Computed values

Q: What does r²SCAN give for tetragonal Au2 P1 Sr1 in I-4m2, no. 119?
A: The principal EFG component V_zz at the Sr site is -0.29 ×10²¹ V/m², the quadrupole asymmetry parameter for strontium is 0.00, the modulus of the strontium nuclear quadrupole coupling e²Qq/h is 2.17 MHz, the highest nuclear quadrupole resonance frequency of strontium is 0.361 MHz, the principal EFG component V_zz at the P site is 1.47 ×10²¹ V/m² and the quadrupole asymmetry parameter for phosphorus is 0.00.

Q: What does r²SCAN give for orthorhombic Mo5 Nb3 in Imm2, no. 44?
A: The optical absorption per unit volume of a small spherical particle in water between 400 and 700 nm is 11 μm²/μm³ and the optical absorption per unit volume of a small spherical particle in water between 700 and 1350 nm is 3.6 μm²/μm³.

Q: What does r²SCAN give for cubic Pb1 S1 in Pm-3m, no. 221?
A: The unscreened Drude ħω_p is 1.68 eV, the lowest volume plasmon energy E_p is 0.46 eV, the spectral width of the transmission window above the plasmon is 0.53 eV, the solar absorptance at zero transmittance is 60 %, the visible light transmission (VLT) through a 10 nm film is 31 % and the mean imaginary part of the interband dielectric function from 800 to 2500 nm is 1.5.

Q: What does r²SCAN give for triclinic Ga2 In5 Mg2 in P-1, no. 2?
A: The unscreened Drude ħω_p is 6.95 eV, the lowest of the three principal unscreened plasma energies is 6.22 eV, the lowest volume plasmon energy E_p is 11.66 eV, the plasmonic figure of merit −ε′/ε″ at 633 nm is 1.5, the solar absorptance at zero transmittance is 15 % and the visible light transmission (VLT) through a 10 nm film is 15 %.

Task: estimate the r2SCAN+U result for the Vac_O⁰ defect in purpurite (MnPO4) (Wyckoff position 8d at (0.17, 0.55, 0.25), in the O-rich limit).
Answer: E_f 3.00 eV

Task: estimate the r2SCAN+rVV10 result for monoclinic Ca2 Cl8 Pu1 Tl1 in P2/m, no. 10.
Answer: saturation magnetic polarisation J_s 0.16 T

Experiment gives unstrained Cu2CdSnTe4 (I-42m) a highest zone-centre phonon of 196 cm⁻¹ (powder, Raman).
Task: estimate the PBEsol result for stannite-type Cu2CdSnTe4 (uniaxial [001] strain of +1.6%, laterally clamped) (remark: without LO-TO splitting).
Answer: highest optical phonon frequency at Γ 180 cm⁻¹

Q: What does r²SCAN give for orthorhombic Ni2 Pd1 Zn8 in Cmmm, no. 65?
A: The position of the reflectivity dip is 480 nm and the reflectance at the dip minimum is 48 %.

Task: estimate the r²SCAN result for LiBO2 in P21/c.
Answer: VB1–VB2 splitting 0.00 eV

Q: What does r²SCAN give for Sc6Pd5Ge in P2/m?
A: The unscreened Drude ħω_p is 4.09 eV, the lowest of the three principal unscreened plasma energies is 3.85 eV, the lowest volume plasmon energy E_p is 12.08 eV, the plasmonic figure of merit −ε′/ε″ at 633 nm is 0.57, the solar absorptance at zero transmittance is 41 % and the visible light transmission (VLT) through a 10 nm film is 55 %.

Q: What does r2SCAN+rVV10 give for triclinic C24H20Cd2Cl2N12O2 in P-1, no. 2?
A: The Cd 4d orbital occupancy per atom is 10, the band center ε_4d − E_VBM of occupied Cd states is -6.81 eV, the C 2p orbital occupancy per atom is 2.7, the band center ε_2p − E_VBM of occupied C states is -5.40 eV, the O 2p orbital occupancy per atom is 5.0 and the band center ε_2p − E_VBM of occupied O states is -3.58 eV.

Q: What does r2SCAN+rVV10 give for Fr2O2 in Immm?
A: The mean Fr Bader volume is 38.7 Å³ and the mean O Bader volume is 15.6 Å³.